{"compound": "ordered Zr0.5Ti0.5Te", "space_group": "P-6m2", "system": "SL with (m, n) = (1, 1)", "method": "PBEsol+DMFT", "Sommerfeld constant [mJ/(mol K²)]": 0.872}
{"compound": "Sc2Ni", "space_group": "Fd-3m", "method": "r2SCAN", "formation energy relative to the convex hull [meV per atom]": 16, "atomization energy per atom [eV per atom]": 4.56, "D(EF) [per eV per atom]": 0.83, "bare linear specific-heat coefficient γb [mJ/(mol K²)]": 5.91, "mass per unit volume [g/cm^3]": 4.50, "measured": "Sommerfeld coefficient 14.4 mJ/(mol K²) (fcc)"}
{"compound": "rhombohedral Al4C3", "method": "r2SCAN", "vibrational contribution to the entropy at 50 K [J/(mol K)]": 1.4, "vibrational contribution to the entropy at 100 K [J/(mol K)]": 11.2, "vibrational contribution to the entropy at 200 K [J/(mol K)]": 47.6, "vibrational contribution to the entropy at 298 K [J/(mol K)]": 86.1, "vibrational contribution to the entropy at 600 K [J/(mol K)]": 182.0, "vibrational contribution to the entropy at 1000 K [J/(mol K)]": 264.6, "measured": "standard entropy 88.97 J/(mol K) (powder, 298.15 K, third-law integration of adiabatic calorimetry from 18 K)"}
{"compound": "Cs2Ca5ClF11", "space_group": "Cmmm", "method": "r2SCAN, harmonic", "upper-to-lower edge frequency ratio of the lowest phonon band gap (r2SCAN, 1 if no gap)": 1, "vibrational zero-point energy at the r²SCAN level [meV per atom]": 41.0, "S_vib(298 K, r2SCAN) [J/(mol K)]": 534}
{"compound": "hcp Ru", "system": "uniaxial [11-20] strain of +1.5%", "method": "PBEsol+DMFT", "Sommerfeld constant [mJ/(mol K²)]": 2.233, "measured": "unstrained Ru (P63/mmc): Sommerfeld coefficient 3 mJ/(mol K²)"}
{"compound": "Pd4CuAg", "space_group": "P-1", "method": "PBEsol+DMFT", "Sommerfeld constant [mJ/(mol K²)]": 12.888}
{"compound": "chalcopyrite MgSiAs2", "method": "r2SCAN", "vibrational contribution to the entropy at 50 K [J/(mol K)]": 11.2, "vibrational contribution to the entropy at 100 K [J/(mol K)]": 35.2, "vibrational contribution to the entropy at 200 K [J/(mol K)]": 79.6, "vibrational contribution to the entropy at 298 K [J/(mol K)]": 112.8, "vibrational contribution to the entropy at 600 K [J/(mol K)]": 178.4, "vibrational contribution to the entropy at 1000 K [J/(mol K)]": 228.4}
{"compound": "1T-VSe2", "system": "uniaxial [0001] strain of -1%", "method": "PBEsol+DMFT", "Sommerfeld constant [mJ/(mol K²)]": 11.979}